Crystal  Symmetry  System  experiment  Theory  Result
Mg4Rh5Zn  P4/mmm  neutral Zn vacancy, 40-atom cell  -  HSE  DOS near EF (about ±0.4 eV) 0.422 states/eV per atom
BiCuCr2O8  I-4m2, #119  -  -  r2SCAN+U shifted to the HSE06 gap  computed energy difference ΔE (absorption onset minus band gap) 0.01 eV; direct absorption onset at α = 10 μm⁻¹ 1.69 eV; absorption coefficient at 589 nm from direct transitions 9.1 per μm; ideal solar cell efficiency η (thickness L = 0.5 μm, direct absorption) 32.6 %
YZrIn6  P4/mmm, #123  -  -  r²SCAN  absorption cross section per particle volume (C_abs/V) for a small sphere immersed in water, 400 to 700 nm 13 μm²/μm³; absorption cross section per particle volume (C_abs/V) for a small sphere immersed in water, 700 to 1350 nm 4.7 μm²/μm³
SrMg2PtAu  I4mm, #107  -  -  r²SCAN  avg. Bader charge (Sr) 1.42 e; avg. Bader charge (Mg) 1.49 e; avg. Bader charge (Pt) -2.43 e; avg. Bader charge (Au) -1.97 e
Rh2NiSb  Pmmn  -  -  r²SCAN  intraband plasma frequency 4.43 eV; rms electron group velocity at EF 3.93 ×10⁵ m/s; product of electrical resistivity ρ and carrier mean free path λ 11.6 ×10⁻¹⁶ Ω m²; min. plasma freq. 4.33 eV; largest principal value of ωp 4.60 eV; figure of merit ρλ along the optimal transport axis 10.1 ×10⁻¹⁶ Ω m²
MoNiPt6  C2/m  -  -  r²SCAN  absolute local spin moment on Ni including SOC 0.93 μ_B; spin contribution to the total magnetic moment with SOC 1.36 μB per formula unit
wurtzite-stannite Cu2CdGeS4  -  -  a = 7.705 Å (powder X-ray diffraction, on the paper's own axes)  GGA-PBEsol  unit-cell edge length a 7.634 Å; lattice parameter b 6.493 Å; c 6.245 Å
BP(111)B/Ca2SnO4(010) stack  -  -  -  r2SCAN+rVV10  ideal work of separation (W_sep) 2.86 J m⁻²; shortest distance across the interface 1.37 Å; interfacial dipole energy 1.29 eV
Tl3MnSn2Se6  C2/m, #12  -  -  r2SCAN+rVV10  electronic density of states at the Fermi level N(EF) 0.24 per eV per atom
RbY2InS4  P-6m2  +1% biaxial strain in the (11-20) plane  -  r²SCAN  lowest optical phonon frequency at Γ (imaginary shown as negative) 32.39 cm⁻¹; one-third of the trace of the high-frequency dielectric tensor 5.622; directionally averaged long-wavelength refractive index 2.371
Hg3Te2S  Imm2, #44  -  -  r2SCAN+rVV10, with independent particles  imaginary part of the film's refractive index at 193 nm 1.90; index of refraction of the film at 193 nm 1.90
LiMoCl6  P1, #1  -  -  r2SCAN+U+rVV10  width of the fully spin-polarized energy window below the VBM 0.08 eV; width of the fully spin-polarized energy window above the CBM 0.16 eV